DFT results

| Crystal | Space group | System | Method | Volume [Å3/atom] | experimental value |
|---|---|---|---|---|---|
| Au$_{8}$Pt$_{3}$ | No. 12 | - | PBEsol | 16.4 | - |
| Ba$_{2}$N | No. 166 | - | r2SCAN+rVV10 | 34.7 | volume = 35.03 Å³/atom (293 K, diffraction) |
| FeSb$_{2}$ | No. 58 | - | r2SCAN | 21.1 | volume = 20.32 Å³/atom (diffraction) |
| MgCdSe2 | Cm | - | r2SCAN+rVV10 | 27.2 | - |
| tetradymite-type Sb2Te2Se | R-3m | - | r2SCANh | 32.1 | volume = 30.32 Å³/atom (302 K, diffraction) |
| In$_{9}$Ni$_{2}$ | No. 191 | - | r2SCAN+rVV10 | 24.8 | - |
| MoIr$_{0.5}$Rh$_{0.5}$ | No. 51 | configurationally random alloy | r2SCAN | 14.6 | - |
| In6NP4As | P3m1 | at 1 GPa | r2SCAN+D4 | 23.9 | - |
| Fe2HBr8 | C2/m | - | r2SCAN+U+rVV10 | 29.8 | - |
| Zn$_{2}$ScY$_{2}$ | No. 71 | - | r2SCAN | 24.2 | - |
| FeCuO$_{2}$ | No. 12 | (001)-plane biaxial strain: +1.2% | PBEsol | 11.1 | unstrained FeCuO2 (R-3m): volume = 11.41 Å³/atom (diffraction) |
| Sn$_{2}$Au$_{7}$C | No. 64 | - | r2SCAN | 19.3 | - |